First-principles data

compound; space group; system; functional; ε_s; experiment
Rb3NaW2O8; P-3m1; -; DFT-r2SCAN; 8.5; -
cubic Ba2AgBi; Fm-3m; -; r2SCAN and r2SCAN+rVV10; 38.2; -
monoclinic Bi4FeAl7O18; P2; -; r2SCAN+U and HSE06; 13.2; -
tetragonal ordered MgGe0.5Si0.5N2; I-4; -; GAM; 9.4; -
CNAS (Ca3Al3NbSi2O14); -; -; DFT-r2SCAN; 15.0; static permittivity 13.28 (single crystal, in the basal plane, resonance method)
gamma-CoV2O6; P-1; -; r2SCAN+U and HSE06; 15.1; -
tetragonal Rb2HgGeSe4; I-42m; biaxially strained by -1.5% in the (100) plane; DFT-PBEsol; 10.2; -
two-layer pseudowollastonite (calcium metasilicate); -; -; DFT-PBEsol; 10.4; static permittivity 6.82 (α, ceramic, at microwave frequency)